## Ag4AuBi in Pmma
HSE results
computed VBM–CBM gap: 0.00 eV

## Ba2Zn3As2O2(105) in I4/mmm, outermost layer a half-occupied layer of O, subsurface Zn, from the bulk band edges
r²SCAN results
surface electron affinity: 2.93 eV

## LiPuBr3 in P2_1/m
HSE results
computed smallest valence-to-conduction band separation at the same k-point: 1.16 eV

## Ga5AlP3As3 in P3m1
PET-OMAD-S (machine-learned potential) results
arithmetic mean of the Voigt and Reuss shear moduli: 40.40 GPa
Young's modulus E in the Hill approximation: 102.1 GPa
c11: 134.4 GPa
c12: 46.13 GPa
c13: 35.71 GPa
c33: 142.6 GPa

## CoAl2O4 spinel
HSE results
computed VBM–CBM gap: 5.09 eV
experiment: CoAl2O4 (Fd-3m): band gap 3.9 eV (powder, nanostructure, diffuse reflectance)

## cubic RbZnF3
r²SCAN shifted to the HSE06 gap results
static refractive index n(0): 1.52
ε_∞: 2.31
index of refraction n for 589 nm light: 1.53
Abbe number: 91
optical absorption edge at 1 μm⁻¹ (direct transitions only): 7.69 eV
computed onset–gap separation (E_onset − E_gap): 1.33 eV
experiment: refractive index 1.508 (powder, at 589 nm, grain immersion)

## SiAs in Fd-3m
HSE results
computed smallest valence-to-conduction band separation at the same k-point: 2.21 eV
computed electronic band gap E_g with SOC included: 2.10 eV
experiment: SiAs (C2/m): band gap 1.45 eV (powder, diffuse reflectance)

## KH4MnO2Cl3 in P-1, fluorine replacing oxygen (F_O) (site 2 of 2), 1 in 8
GGA-PBEsol results
lattice parameter along the a axis: 6.361 Å
cell length b: 6.911 Å
lattice parameter c: 8.917 Å
average bond length at the dopant site (2 nearest neighbors): 1.320 Å
change in average atomic volume: -0.588 %

## CsPuF3 in C2/m
HSE results
computed smallest valence-to-conduction band separation at the same k-point: 0.85 eV

## MnAl2 in P6/mmm
HSE results
remark: not the ground state
volume per atom: 16.5 Å³ per atom

## Sr2HgGe(110) in Fm-3m, 5.5 Å film
HSE results
surface IP: 2.88 eV

## Li6HfTi2N6 in P-3
r²SCAN results
E above hull: 23 meV/atom
cohesive energy of the solid: 4.86 eV/atom
theoretical density: 4.78 g/cc
heat of formation with spin-orbit effects included: -1.263 eV/atom

## LiCdCo2Mn4S8 in P-42m
r²SCAN results
magnetic moment per atom: 0.81 μ_B/atom

## PbMn4S8 in R-3m
HSE results
computed VBM–CBM gap: 0.00 eV

## Al5C3N in P6_3/mmc
DD-RSH-CAM results
computed VBM–CBM gap: 2.57 eV
experiment: Al5C3N (alloy, P63/mmc): band gap 2.2 eV

## V2WFe(110) in Fm-3m, 6.2 Å film
r²SCAN results
remark: doubtful
electron work function: 4.64 eV

## Sn2GeBr6 in P-31m
rev-vdW-DF2 results
c44: 6.36 GPa
Voigt-Reuss-Hill Poisson ratio ν_VRH: 0.299
harmonic mean of the directional hole effective masses: 0.713 m_e

## kagome Fe3Sn2 in R-3m
HSE06+D3 results
m_spin(Fe): 2.97 μ_B
experiment: ordered moment 2.02 μB (rhombohedral, for Fe, 4.2 K)

## BaRu2B2 in I4/mmm
r²SCAN results
V_zz at the Ba nucleus: -28.2 ×10²¹ V/m²
EFG asymmetry parameter η at the Ba site: 0.00
size of the Ba NMR quadrupolar coupling C_Q: 161 MHz
highest Ba NQR frequency: 80.4 MHz
V_zz at the Ru nucleus: 16.7 ×10²¹ V/m²
EFG asymmetry parameter η at the Ru site: 0.00

## Mg2GeSiN4 in Pmn2_1, carbon replacing nitrogen (C_N), site 4b at 0.24 0.81 0.09
DD-RSH-CAM results
acceptor ionization energy (0/1-): 2.41 eV
trap depth E_c − E_t (0/1-): 2.41 eV

## Tl2ScNpSe4 in P2/m
r²SCAN+rVV10 results
formation energy: -1.39 eV/atom

## PbAl6P6Te2S24 in P1
r²SCAN+rVV10 results
magnetic moment per atom: 0.00 μ_B/atom

## Zn3Al5 in P4/mmm
r²SCAN results
real part of the dielectric function at 633 nm: -41
imaginary relative permittivity (2nk) at 633 nm: 37

## NbW3S3Se5 in Pm, nitrogen replacing sulfur (N_S) (site 2 of 3), 1 in 6
HSE results
remark: doubtful: it includes the strain energy of another functional's geometry
energy of substitution: 1.94 eV

## Y3AgZn8 in R3m
r²SCAN results
formation energy: -0.32 eV/atom

## ZnIn2S4 in P-42m
r²SCAN results
electron effective mass: 0.22 m_e

## α-PbO2-type GeO2, neutral oxygen vacancy (V_O), O-rich
r²SCAN results
ΔE_f: 4.93 eV

## ilmenite-type NiMnO3 in R-3
r²SCAN results
theoretical density: 5.77 g/cc
decomposition energy (negative if stable): -54 meV/atom
cohesive energy of the solid: 5.03 eV/atom

## amorphous Si90C10 at 2.368 g/cm³
r²SCAN+rVV10 results
remark: a learned potential made the glass
dielectric constant (electronic part): 17.1
static dielectric constant: 18.3

## Ba6Bi3N2 in I4/mmm
r²SCAN results
lattice parameter along the a axis: 5.380 Å
lattice parameter c: 28.69 Å
theoretical density: 5.915 g/cc
mean nearest-neighbour distance: 2.911 Å
shortest center-to-vertex distance in the Bi coordination polyhedron: 3.644 Å
maximum first-shell bond length around bismuth: 4.278 Å

## CrTiN2 in R-3m, pH: 7
a Pourbaix diagram (r²SCAN+rVV10, with tabulated energies of ions and oxides) results
thermodynamic driving force for aqueous decomposition at pH 7 and a potential of 0 V: 0.90 eV/atom
proportion of atoms other than O and H forming aqueous or gaseous species at 0 V and pH 7: 50 %
volume ratio of oxygen-containing solid products to the parent phase at pH 7 and 0 V: 1.5

## GaAl3PAs3 in P3m1
r²SCAN results
computed lowest direct band-gap energy E_dir: 1.766 eV